Simulation summary

- Al₃Co₂V (P4/mmm, tetragonal): r2SCAN interband ε2 (3 eV) 13, interband ε2 (5 eV) 8.7
- BeZnO₂ (P4̄m2, tetragonal): r2SCAN volume 9.1 Å³ per atom
- Mg₃PN (P2₁/m, monoclinic): r2SCAN energy above hull 77 meV/atom, cohesive energy 3.48 eV/atom, density 2.20 g/cm³
- sulvanite-type Cu3VTe4 (P-43m), elements: metals: r2SCAN+rVV10 energy of the cheapest swap of two unlike atoms 2.25 eV
- Pt₅Fe₄Mg (P4/mmm, tetragonal): r2SCAN states at Fermi level with spin-orbit coupling 0.57 per eV per atom, cohesive energy with spin-orbit coupling 5.00 eV/atom
- KTbTeSe (R3m): r2SCAN+rVV10 (remark: 4f levels left out) energy above hull 14 meV/atom, density 5.30 g/cm³, formation energy with spin-orbit coupling -1.837 eV/atom
- CoFe₇ (I4/mmm, tetragonal): r2SCAN log moment slope with log volume 0.53
- Pt₂RhW (I4̄m2, tetragonal): r2SCAN states at Fermi level with spin-orbit coupling 0.68 per eV per atom, cohesive energy with spin-orbit coupling 6.05 eV/atom
- BiY₄As₃ (P6₃/mmc, hexagonal): r2SCAN+rVV10 volume 26.0 Å³ per atom
- δ′-niobium mononitride (P6₃/mmc, hexagonal), at 2.5 GPa: mBEEF volume 10.4 Å³ per atom; vs experimental value: NbN (P63/mmc) at ambient pressure: volume = 10.55 Å³/atom (diffraction)
- HgCaF₄ (P4/nmm, tetragonal), 2/2 superlattice: PBEsol shear modulus (Hill average) 26.86 GPa, Young's modulus (Hill average) 73.60 GPa, Poisson's ratio (Hill average) 0.370, longitudinal speed of sound in a polycrystal 4.529 km/s, transverse speed of sound in a polycrystal 2.057 km/s, elastic Debye temperature 287.8 K
- usovite-type V₂CoCaBa₂F₁₄: r2SCAN+U shifted to the HSE06 gap refractive index at long wavelengths 1.54, electronic permittivity 2.37, refractive index at 589 nm 1.55, birefringence at long wavelengths 0.019, birefringence at 589 nm 0.020, Abbe number 78
- YSc5AlN7 (R3m), -2% uniaxial strain along [1-100]: HSE06 calculated smallest direct gap 1.921 eV, energy relative to the unstrained cell 5.355 meV/atom, uniaxial stress, positive in tension -7.691 GPa
- Hf₃Si₂ (P4/mbm, tetragonal), neutral Si vacancy (V(Si)), in the silicon-rich limit: r2SCAN formation energy 3.60 eV
- Al₄Rh₅Ta (P4/mmm, tetragonal): r2SCAN colour CIELAB (L*) 76, colour CIELAB (a*) 3, colour CIELAB (b*) 5, colour CIELAB (C*) 6
- ScCuCaTe₃ (P2₁/m, monoclinic): r2SCAN+rVV10 formation energy -1.25 eV per atom